Simulation summary

Measurements on RbGeCl3 (P21/m) find an optical gap of 3.9 eV (powder, UV-visible absorption edge).
Q: What does DFT-HSE06 give for RbGeCl3 (R-3, no. 148)?
A: The calculated energy gap is 5.15 eV.

Q: What does DFT-r2SCAN give for Ti2TeSe (P2_1/c, no. 14)?
A: The calculated energy gap is 0.00 eV.